Calculated properties

When La5PdIn2 in Pbam is calculated with r2SCAN, the elastic stiffness C11 is 30.0 GPa, the elastic stiffness C12 is 36.2 GPa, the elastic stiffness C13 is 39.2 GPa, the elastic stiffness C22 is 76.1 GPa, the elastic stiffness C23 is 37.7 GPa and the elastic stiffness C33 is 79.2 GPa. When TiGeO4 in I-4m2 (on the lattice of TiSnO4) is calculated with HSE06, the theoretical Eg (direct) is 3.830 eV. We ran r2SCAN on Sr6MgZn2 in Immm and found that its Bader volume averaged over Sr sites is 31.6 Å^3, its Bader volume averaged over Mg sites is 70.7 Å^3 and its Bader volume averaged over Zn sites is 52.2 Å^3. When Nd5As4O12Cl3 in P2/c is calculated with r2SCAN, the elastic stiffness C44 is 38.5 GPa, the elastic stiffness C55 is 32.7 GPa, the elastic stiffness C66 is 47.4 GPa, the elastic stiffness C15 is -18.6 GPa, the elastic stiffness C25 is -8.8 GPa and the elastic stiffness C35 is -17.5 GPa. When Co6NiAgCu4 in Cm is calculated with BLYP, the DOS within ~0.4 eV of EF is 1.092 states/eV per atom, the DOS spin polarization near EF is -71.19 % and the maximum atom-resolved spin moment is 1.669 μ_B. We ran r2SCAN on Ta6IrSb in Pm-3 and found that its main component Vzz of the EFG tensor at Ta is 19.1 ×10²¹ V/m², its η of the EFG at Ta is 0.63, its magnitude of e²qQ/h at the Ta site is 1467 MHz, its Ta NQR frequency ν_NQR (highest line) is 301 MHz, its main component Vzz of the EFG tensor at Ir is 0.00 ×10²¹ V/m² and its main component Vzz of the EFG tensor at Sb is 0.00 ×10²¹ V/m². When ordered In0.375Ga0.625Se0.625S0.375 in P3m1 (at 1 GPa) is calculated with r²SCAN+D3(BJ) (remark: without LO-TO splitting), the top zone-centre optical mode is 326 cm⁻¹. When the (130) face of LaCuZr2N4 in Cmcm (terminated by a half layer of Cu, with LaN beneath, from the bulk band edges) is calculated with HSE06, the surface EA is 2.8 eV. When PdSe2 in C2/c is calculated with r2SCAN, the elastic stiffness C44 is 29.4 GPa, the elastic stiffness C55 is 30.5 GPa, the elastic stiffness C66 is 40.6 GPa, the elastic stiffness C15 is 2.2 GPa, the elastic stiffness C25 is 6.6 GPa and the elastic stiffness C35 is -2.6 GPa. When Ba2Ag4Ga3Ge in P-4m2 is calculated with r2SCAN, the shortest Ag–Ga bond length is 2.66 angstrom, the shortest Ag–Ge bond length is 2.72 angstrom and the shortest Ba–Ga bond length is 3.49 angstrom. When Sc2CuAl3 in R-3m is calculated with MACE-MPA-0 (machine-learned potential), the lowest zone-centre optic mode frequency (negative when imaginary) is 111.5 cm⁻¹. When RhBO3 in P6_322 is calculated with r2SCAN, the absolute ratio of negative- to positive-Grüneisen mode contributions to thermal expansion at 300 K, calculated with r²SCAN is 0.00 % and the orientationally averaged coefficient of linear thermal expansion αL at 300 K from fully quasiharmonic r²SCAN calculations is 4.5 ppm/°C. We ran PBEsol on RbPtO6Br in P312 (on the lattice of RbPtO6I) (remark: doubtful) and found that its average high-frequency dielectric constant is 7.538 and its isotropically averaged refractive index n(λ → ∞) is 2.745. We ran r2SCAN on CsK2Sc(PO4)2 in P-3m1 and found that its hole effective mass in the ab plane is 4.9 m0 and its hole effective mass along the c axis is 2.8 m0. As measured, Zr3Al (Pm-3m) has a band gap of 0 eV (a metal, no gap). We ran r2SCAN on Zr3Al in I4/mmm and found that its theoretical bandgap is 0.0 eV. We ran r2SCAN on ZrTi2Pt4Sb4 in I-42m and found that its largest thickness-shear coupling k² is 0.4 %, its highest transverse thin-film piezoelectric coefficient e31,f is 0.23 C/m² and its (e31,f²/ε)_max is 0.28 GPa. When the (001) face of marcasite-type CoAs2 (CoAs2-terminated, with CoAs2 beneath) is calculated with r2SCAN, the mean in-plane tensile surface stress is -0.3 N/m. We ran r²SCAN+rVV10 on a Mo0.5W0.5S2/HfSe2 van der Waals heterostructure and found that its interlayer adhesion energy is 15.61 meV/Å², its d_int is 3.434 angstrom and its interface dipole barrier is -0.008 eV. We ran r²SCAN+rVV10 on BaGeAs2 in I-42d and found that its energy above the hull (EAH) is 43 meV/atom, its cohesive energy per atom is 3.83 eV atom⁻¹ and its ρ is 5.35 g/cm3. When a lanthanum substitutional on silicon in zinc-blende SiC is calculated with r²SCAN with HSE06 band edges, the ZPL position for hole capture by a center of charge -1 is 1.53 eV, the relaxation energy for hole capture in charge state -1 is 0.43 eV, the ⟨ħω⟩ (h⁺ capture, initial q = -1) is 48 meV, the Huang–Rhys factor S (lower bound, hole capture, q = -1) is 8.9 and the PL peak position for radiative hole capture by the -1 charge state is 1.10 eV. When La4SbPTe2 in P2/m is calculated with r²SCAN+rVV10, the tellurium 5p density of states at the Fermi energy per eV per tellurium atom is 0.075. We ran BEEF-vdW on Pb2Ge3 in R3m and found that its DOS within ~0.2 eV of EF is 0.168 states/eV per atom. We ran r2SCAN on La3Pd2PtSn3 in P-62m and found that its R at λ = 450 nm is 49 %, its R at λ = 550 nm is 50 %, its R at λ = 633 nm is 54 % and its R at λ = 650 nm is 55 %. When Cu4SnSb in F-43m is calculated with r2SCAN, the main component Vzz of the EFG tensor at Cu is -6.42 ×10²¹ V/m², the η of the EFG at Cu is 0.00, the magnitude of e²qQ/h at the Cu site is 34.2 MHz, the Cu NQR frequency ν_NQR (highest line) is 17.1 MHz, the main component Vzz of the EFG tensor at Sn is 0.00 ×10²¹ V/m² and the main component Vzz of the EFG tensor at Sb is 0.00 ×10²¹ V/m². When n-type conduction in BaAg2SiSeS3 in P1 is calculated with HSE06 + spin-orbit coupling, the thermoelectric power (TEP) at 900 K with doping of 1e+18 per cubic centimetre is -489 μV K⁻¹, the thermoelectric power (TEP) at 900 K with doping of 1e+19 per cubic centimetre is -295 μV K⁻¹ and the thermoelectric power (TEP) at 900 K with doping of 1e+20 per cubic centimetre is -139 μV K⁻¹. We ran r2SCAN on BaLaPd10 in Pmmm and found that its real part of the dielectric constant at a wavelength of 633 nm is -3.5 and its Im(ε) at 633 nm is 20. When the (110) face of ZrCuGaSe3 in Cmcm (10.8 Å film) is calculated with r2SCAN, the ⟨dNN⟩ is 2.488 angstrom, the film thickness t from the outermost nuclear positions is 10.06 angstrom and the min. internuclear distance is 2.320 angstrom. When amorphous Al80Na20 oxide is calculated with r2SCAN (remark: a learned potential made the glass), the ε(0) is 8.316. When Bi2S3 (Pnma) is measured, a = 11.322 Å (powder X-ray diffraction, on the paper's own axes). We ran PBEsol on bismuthinite (Bi2S3) in Pnma and found that its cell length a is 11.179 angstrom, its b is 3.965 angstrom and its c lattice constant is 10.945 angstrom. When ZrSnSeS3 in Pmn2_1 is calculated with r²SCAN+rVV10, the hole density-of-states effective mass is 3.2 m0, the effective valence band density of states (300 K) is 1.4e+20 cm⁻³ and the energy spacing of the two uppermost valence bands is 0.04 eV. We ran r2SCAN on Rb2NpO3 in Cmc2_1 and found that its hole effective mass along the c axis is 2.1 m0. When OsOF4 in P21/c is calculated with r²SCAN + spin-orbit coupling, the valence-band spin splitting Δv is 0.00 meV, the spin-splitting parameter α of the valence band is 0.00 eV Å, the CB spin splitting is 0.00 meV and the spin-splitting parameter α of the conduction band is 0.00 eV Å.